Computed values

crystal & space group & theory & result & experiment \\
\hline
ZnAl2Te4 & I-4 & r2SCAN + spin-orbit coupling & intrinsic carrier concentration n$_i$ at T = 900 K 8e+14 cm^-3 & - \\
trirutile-type Li2MoF6 & P42/mnm & r2SCAN+U & atomic volume 11.1 A^3/atom & volume 11.21 Å³/atom (diffraction) \\
Ag$_2$CdO$_4$ (silver cadmium oxide) & I4$_1$/amd & hybrid DFT (HSE06) & calculated minimum direct band gap 2.27 eV & - \\
Na$_2$CaCdAs$_2$ (sodium calcium cadmium arsenide) & Pmc2$_1$ & DFT (r2SCAN) & conduction-band density-of-states effective mass 0.10 m₀; effective DOS N$_c$ (T = 300 K) 8.1e+17 cm^-3; E$_{CB2}$ − E$_{CB1}$ 0.80 eV; effective hole mass 0.51 m₀; density of states effective mass of holes 1.5 m₀; hole effective density of states (Nv) at 300 K 4.4e+19 cm^-3 & - \\